{"compound": "Rb2CdSnCl6", "space_group": "R-3", "system": "(10-10) surface, 6.6 Å film", "method": "GGA-PBEsol", "surface ionization energy [eV]": 5.60}
{"compound": "orthorhombic Hg3Ni4Ge", "space_group": "#69", "method": "r²SCAN", "N(E) within ~0.4 eV of E_F [states/eV per atom]": 0.591}
{"compound": "tetragonal magnesium telluride", "space_group": "#87", "method": "r2SCAN+rVV10", "average volume per atom [Å³/atom]": 39.0, "lab value": "MgTe (P63mc): volume = 33.00 Å³/atom (diffraction)"}
{"compound": "rhombohedral InB3N3P", "space_group": "#160", "method": "r²SCAN", "average volume per atom [Å³/atom]": 9.6}
{"compound": "orthorhombic BeRbF3", "space_group": "#19", "method": "r²SCAN", "conduction-band effective mass [m0]": 0.58}
{"compound": "orthorhombic Ba2KP5", "space_group": "#36", "method": "r2SCAN+rVV10 shifted to the HSE06 gap", "computed absorption threshold measured from the band-gap energy [eV]": 0.45, "photon energy hν at the 10 per micron onset of direct absorption [eV]": 1.84, "α at 589 nm (direct transitions only) [per μm]": 9.8, "theoretical maximum power conversion efficiency of a 0.5 μm thick solar cell from direct absorption [%]": 19.8}
{"compound": "hexagonal gadolinium hydroxide", "method": "r²SCAN", "1s-projected electron count per H site in the occupied bands": 0.3, "band center ε_1s − E_VBM of occupied H states [eV]": -5.30}
{"compound": "monoclinic ordered Sc0.25Ga0.75N", "space_group": "#8", "method": "r²SCAN", "remark": "without LO-TO splitting", "maximum zone-center phonon frequency (no LO-TO splitting) [cm-1]": 700}
{"compound": "iron-cobalt-boron-phosphorus glass (55 at.% Fe, 18 at.% Co, 8 at.% B and 19 at.% P)", "method": "r²SCAN", "remark": "a learned potential made the glass", "harmonic specific heat at 500 K [J/g·K]": 0.492, "harmonic specific heat at 600 K [J/g·K]": 0.500}
{"compound": "ZnAl4S7", "space_group": "Pmn21", "system": "at 300 K", "method": "r2SCAN+rVV10", "lattice contribution to the thermal conductivity parallel to a [W/m·K]": 2.4, "κ_L,b [W/m·K]": 3.0, "phonon thermal conductivity parallel to c [W/m·K]": 4.4}
{"compound": "monoclinic InNa5S4", "space_group": "#11", "method": "r2SCAN+rVV10", "κ_ph,a (300 K, r2SCAN BTE) [W/m·K]": 1.05, "component of the lattice thermal conductivity tensor along b at 300 K (DFT-r2SCAN, BTE) [W/m·K]": 1.12, "c-axis phonon thermal conductivity κ_ph at T = 300 K (Boltzmann transport equation, r²SCAN meta-GGA) [W/m·K]": 1.00, "r2SCAN BTE mean free path Λ_50 at 50% thermal conductivity accumulation at 300 K [nm]": 12.3, "isotopically pure average lattice thermal conductivity at 300 K (r2SCAN, BTE) [W/m·K]": 1.06, "proportion of heat-carrying phonon scattering due to four-phonon interactions in an r2SCAN BTE calculation at 300 K [%]": 14.8}
{"compound": "AgAu2In2", "space_group": "Pmmn", "method": "r²SCAN", "mass density [g/cc]": 11.5}
{"compound": "monoclinic CoCu2B2O6", "space_group": "#14", "method": "r2SCAN+U", "remark": "without LO-TO splitting", "maximum zone-center phonon frequency (no LO-TO splitting) [cm-1]": 1538}
{"compound": "monoclinic Rh2Mn2MgP4", "space_group": "#11", "method": "r2SCAN+rVV10", "average volume per atom [Å³/atom]": 14.6}
{"compound": "tetragonal Ir2CoFe", "space_group": "#119", "method": "r²SCAN", "mean Bader charge on iron atoms [e]": 0.70, "mean Bader charge on cobalt atoms [e]": 0.35, "mean Bader charge on iridium atoms [e]": -0.53}
{"compound": "trigonal barium disilicide", "system": "under biaxial strain of +0.75% in the (10-10) plane", "method": "r²SCAN", "lowest zone-center optical phonon frequency (negative if imaginary) [cm-1]": 135.2}